Laboratory data

Experiments find that LuMnO3 (P63cm, 30 atoms per cell, 300 K, neutron powder diffraction) has a volume of the conventional unit cell of 359.9 Å³.
Experiments find that RbNdO2 (R-3m, hexagonal axes, 12 atoms per cell, diffraction) has a volume of the conventional unit cell of 224.4 Å³.
Experiments find that Pr (α (hexagonal close-packed), P63/mmc, 4 atoms per cell, polycrystal, 295 K, X-ray diffraction) has a volume of the conventional unit cell of 138 Å³.
Experiment gives AlN (2H, P63mc, 4 atoms per cell) a volume of the conventional unit cell of 41.87 Å³.
Experiment gives LiZn0.5Ti1.5O4 (alloy, spinel, P4332, 56 atoms per cell, superstructure) a volume of the conventional unit cell of 586.4 Å³.
Experiments find that Zr5Al3 (I4/mcm, 32 atoms per cell) has a volume of the conventional unit cell of 658.7 Å³.
Experiment gives Cu2ZnSnS4 (I-4, Z = 2, single crystal, X-ray diffraction) a volume of the conventional unit cell of 323.8 Å³.
Experiments find that YBa2Cu3O6 (oxygen-deficient perovskite, P4/mmm, 12 atoms per cell, single crystal, 298 K, X-ray four-circle diffraction) has a volume of the conventional unit cell of 176.9 Å³.
Experiments find that H6C3SNO2 (P212121, Z = 8, 150 K, diffraction) has a volume of the conventional unit cell of 950.1 Å³.
Experiments find that MnCO3 (calcite type, R-3c, hexagonal axes, 30 atoms per cell) has a volume of the conventional unit cell of 307.8 Å³.
Experiments find that DyNiAl (P-62m, 9 atoms per cell, polycrystal, powder X-ray diffraction) has a volume of the conventional unit cell of 163.1 Å³.
Experiment gives UO3 (δ, ReO3 type, Pm-3m, 4 atoms per cell) a volume of the conventional unit cell of 71.99 Å³.